First-principles data

We ran r2SCAN+U on trigonal FeZrCl6 in P312 and found that its volume is 27.1 Å³/atom. Experimentally, FeZrCl6 (P-31c) has a volume of 25.20 Å³/atom (diffraction).

When TaWMoP3 in P3m1 is calculated with r²SCAN, the volume is 14.9 Å³/atom.

When hexagonal La3HfAs5 in P6_3/mcm is calculated with r²SCAN, the volume is 24.1 Å³/atom.

When orthorhombic NaSrCu2P2 in Pnnm is calculated with r²SCAN, the volume is 19.8 Å³/atom.

We ran GGA-PBEsol on cubic K4Br3F in Pm-3m and found that its volume is 32.4 Å³/atom.

When MnSe in P-3m1 is calculated with r2SCAN+rVV10, the volume is 24.2 Å³/atom. In the lab, MnSe (P63mc) shows a volume of 24.70 Å³/atom (diffraction).

When orthorhombic CoRuP2 in Pmn2_1 is calculated with r²SCAN, the volume is 12.5 Å³/atom.

When Sr3SnS4 in Pm-3m is calculated with r2SCAN+rVV10, the volume is 26.5 Å³/atom.

When La2YMn3O9 in Pnma is calculated with r2SCAN+U, the volume is 12.1 Å³/atom.

When orthorhombic RaCeO3 in Imma is calculated with r²SCAN, the volume is 17.8 Å³/atom.

We ran r2SCAN+rVV10 on triclinic NaCaIBr2 in P-1 and found that its volume is 33.0 Å³/atom.

When rutile MgF2 in P4_2/mnm is calculated with GGA-PBEsol, the volume is 10.9 Å³/atom. In experiments on it, the volume is 10.73 Å³/atom (diffraction).